When AlB2-type TiB$_{2}$ is calculated with DFT-PBEsol, the resistivity ρ at 300 K is 6.5 μΩ·cm. When it is measured, the resistivity is 7.4 μΩ cm (polycrystal, 99% dense, 298 K, four-point ac impedance).

We ran DFT-r2SCAN on TiAgGa2 in P-6m2 and found that its resistivity ρ at 300 K is 35.2 μΩ·cm.

When CaF2-type PtAl$_{2}$ is calculated with DFT-r2SCAN, the resistivity ρ at 300 K is 6.9 μΩ·cm.

We ran DFT-r2SCAN on ZrC in Fm-3m (on the lattice of TaC) and found that its resistivity ρ at 300 K is 8.4 μΩ·cm. Experiment gives unstrained ZrC (cubic, Fm-3m) a resistivity of 70 μΩ cm.

When Ti$_{2}$RuAl in No. 123 (fixed Ti$_{2}$RuCu cell) is calculated with DFT-PBEsol, the resistivity ρ at 300 K is 44.8 μΩ·cm.

When Sc$_{2}$B$_{2}$S in No. 187 is calculated with DFT-r2SCAN, the resistivity ρ at 300 K is 17.1 μΩ·cm.

When AuCu3-type ScIn3 in Pm-3m is calculated with DFT-r2SCAN, the resistivity ρ at 300 K is 15.2 μΩ·cm.

When Mg$_{3}$Sb in No. 221 is calculated with DFT-r2SCAN, the resistivity ρ at 300 K is 8.7 μΩ·cm.